{"compound": "Hf2FeCu3Al2", "space_group": "P3m1, trigonal", "method": "r2SCAN", "Cu–Al nearest-neighbor distance [angstrom]": 2.49, "Fe–Al nearest-neighbor distance [angstrom]": 2.50, "Hf–Cu nearest-neighbor distance [angstrom]": 2.68, "Hf–Fe nearest-neighbor distance [angstrom]": 2.69}
{"compound": "Fe6Rh5Pd", "space_group": "Immm, orthorhombic", "method": "r2SCAN", "mean atomic volume [A^3/atom]": 13.5}
{"compound": "ZrAsP", "space_group": "P4/nmm", "method": "r²SCAN+rVV10", "heat of formation [eV atom⁻¹]": -0.99}
{"compound": "crystalline Mo3AlN4 on amorphous Al2O3 with 4.5 O/nm² between them", "method": "r²SCAN with HSE06 band edges", "remark": "a learned potential made the glass; doubtful", "p-type SBH [eV]": 3.252}
{"compound": "MgNbZn2", "space_group": "Fm-3m", "method": "MACE-MPA-0 (machine-learned potential)", "lowest zone-centre optic mode frequency (negative when imaginary) [cm-1]": 135.7}
{"compound": "Al4Se3S2", "space_group": "C2/m, monoclinic", "method": "isotropic Eliashberg theory in r²SCAN", "superconducting Tc within the isotropic approximation to Eliashberg theory [K]": 0.2}
{"compound": "CePaN2Se", "space_group": "I4mm, tetragonal", "method": "r2SCAN", "magnetic moment [Bohr magnetons per atom]": 0.20}
{"compound": "Ta6Fe5Ru", "space_group": "Cmmm, orthorhombic", "method": "r2SCAN", "calculated Eg^SOC [eV]": 0.00}
{"compound": "CaTaSbO6", "space_group": "P-31c, trigonal", "system": "for T = 300 K", "method": "r2SCAN", "lattice heat conductivity [W/(m·K)]": 6.4, "lattice thermal conductivity κl in the absence of isotopic disorder [W/(m·K)]": 6.4, "polycrystalline lattice thermal conductivity (100 nm grain size) [W/(m·K)]": 4.2, "lattice component of thermal diffusivity [mm²/s]": 2.8, "constant-volume volumetric heat capacity ρc_v [MJ/(m³ K)]": 2.31, "Cv-weighted anharmonic phonon linewidth as % of frequency": 1.6}
{"compound": "AgYSn2", "space_group": "P4/mmm, tetragonal", "system": "keeping the MgYSn2 lattice", "method": "r2SCAN", "average distance from each atom to its closest neighbor [angstrom]": 3.226, "Ag-site bond length averaged over the 12 nearest neighbours [angstrom]": 3.272}
{"compound": "Ge3TeSe2", "space_group": "P3m1, trigonal", "system": "selenium self-interstitial, in the growth limit that most favours this defect", "method": "r²SCAN+rVV10 with HSE06 band edges", "remark": "further charges may be stable", "formation energy (charge 0, Fermi level at VBM) [eV]": 2.15, "formation energy (charge -1, Fermi level at VBM) [eV]": 3.16, "formation energy (charge -2, Fermi level at VBM) [eV]": 3.24}
{"compound": "SnS2 on PtTeS", "method": "r²SCAN+rVV10 with HSE06 band edges", "remark": "this method failed a lab check: barrier for holes", "VBM of PtTeS relative to SnS2 [eV]": 0.923}
{"compound": "La3InSn4", "space_group": "Fmm2, orthorhombic", "system": "119Sn Mössbauer parameters", "method": "r2SCAN", "⟨δ⟩ relative to CaSnO3 or SnO2 [mm/s]": 2.11}
{"compound": "KTlBa2F8", "space_group": "P2/m", "method": "r2SCAN", "calculated direct gap Eg^dir [eV]": 3.37, "calculated Eg^SOC [eV]": 3.37}
{"compound": "Au3Ag6In2", "system": "(001)-oriented slab, approximately 10 Å thick, indexed in the ordered unit cell, with Co on the outermost Ag sites", "method": "HSE06", "density of electronic states g(E) within roughly 0.2 eV on either side of the Fermi level [states/eV per atom]": 0.231, "spin polarisation of the electronic states near the Fermi level [%]": 1.05, "largest on-site spin moment [μ_B]": 1.966}
{"compound": "CdBeS2", "space_group": "I-42d, tetragonal", "method": "r2SCAN", "average on-site force constant of Cd [N/m]": 103, "average on-site force constant of Be [N/m]": 123, "average on-site force constant of S [N/m]": 156}
{"compound": "C12H16Cl4N2O6Pt", "space_group": "P-1, triclinic", "system": "pressure: 4 GPa", "method": "r²SCAN+D3(BJ)", "mean atomic volume [A^3/atom]": 9.3, "lab value": "C12H16Cl4N2O6Pt (P-1) at ambient pressure: volume = 11.36 Å³/atom (173 K, diffraction)"}
{"compound": "ScZr2Mn", "space_group": "I4/mmm, tetragonal", "method": "r²SCAN + SOC", "magnetocrystalline anisotropy constant [MJ/m³]": 0.57, "E_MCA [meV per magnetic atom]": 0.30}
{"compound": "Y2PdAu", "space_group": "P2_1/m, monoclinic", "method": "r2SCAN", "N(EF) [per eV per atom]": 0.55}
{"compound": "Pnma Ru4Si3(001) on Pm-3m ScAl3(100)", "method": "r²SCAN+rVV10", "separation work [J m⁻²]": 3.54, "shortest film–substrate distance [angstrom]": 2.41, "junction contact potential [eV]": 0.890}
{"compound": "La2Ag3AuAl4", "space_group": "P-4m2, tetragonal", "method": "r2SCAN", "B0 [GPa]": 87}
{"compound": "MoFe2ZnN", "space_group": "P4/mmm, tetragonal", "method": "r2SCAN", "Bader volume averaged over Mo sites [Å³]": 14.7, "Bader volume averaged over Fe sites [Å³]": 11.3, "Bader volume averaged over Zn sites [Å³]": 13.9, "Bader volume averaged over N sites [Å³]": 8.4}
{"compound": "KH4F5", "space_group": "I4_1/a, tetragonal", "system": "n-type conduction", "method": "r²SCAN + SOC", "largest ratio of power factor to scattering time at room temperature [×10¹⁰ W/(m K² s)]": 3.4, "largest ratio of power factor to scattering time at 600 K [×10¹⁰ W/(m K² s)]": 9.4, "largest ratio of power factor to scattering time at 900 K [×10¹⁰ W/(m K² s)]": 17}
{"compound": "NbRhCu", "space_group": "I4mm", "method": "r2SCAN", "lightness in the CIE L*a*b* color space": 78, "CIELAB a*": -3, "CIELAB b* (+ yellow, − blue)": -3, "C*ab": 4}
{"compound": "Sr3Fe2O5Cl2", "space_group": "I4/mmm, tetragonal", "system": "(001) surface, outermost layer Cl, subsurface Sr", "method": "r²SCAN+U", "mean of the two principal surface stresses (tension positive) [N/m]": 0.7}
{"compound": "CuAu5", "space_group": "P-62m", "method": "r2SCAN", "N(EF) including spin-orbit coupling [per eV per atom]": 0.31}
{"compound": "AgCu3In2", "space_group": "P3m1, trigonal", "method": "PBEsol", "lowest zone-centre optic mode frequency (negative when imaginary) [cm-1]": 41.35}
{"compound": "molybdenum disulphide (MoS2)", "space_group": "P6_3/mmc, hexagonal", "method": "HSE06+D3", "calculated direct gap Eg^dir [eV]": 2.27, "calculated Eg^SOC [eV]": 1.22, "mass per unit volume [g/cm^3]": 5.33, "energy relative to competing phases [meV per atom]": -258, "lab value": "density = 5 g/cm³ (C7 type, single crystal, X-ray density)"}
{"compound": "CsAgOsBr6", "space_group": "P312", "method": "r²SCAN+rVV10 shifted to the HSE06 gap", "calculated energy difference ΔE (absorption onset minus band gap) [eV]": 0.02, "direct absorption edge (α = 10 μm⁻¹) [eV]": 1.30, "direct absorption coefficient at 589 nm [per μm]": 6.9, "photovoltaic efficiency limit of a 0.5 μm film from direct optical transitions [%]": 28.0}
{"compound": "murdochite-type Ni6MnO8", "system": "(111) surface", "method": "r²SCAN+U", "surface energy [J m⁻²]": 2.11}
{"compound": "Ag3SbSe2S2", "space_group": "C2, monoclinic", "method": "r²SCAN+rVV10", "electric field gradient Vzz at S [×10²¹ V/m²]": 16.2, "electric field gradient asymmetry η at the sulfur nucleus": 0.09, "modulus of the sulfur nuclear quadrupole coupling e²Qq/h [MHz]": 27.3, "highest S NQR frequency [MHz]": 13.6}
{"compound": "TlErS2", "space_group": "R-3m", "system": "electrons", "method": "r²SCAN + SOC", "largest ratio of power factor to scattering time at room temperature [×10¹⁰ W/(m K² s)]": 14, "largest ratio of power factor to scattering time at 600 K [×10¹⁰ W/(m K² s)]": 38, "largest ratio of power factor to scattering time at 900 K [×10¹⁰ W/(m K² s)]": 64}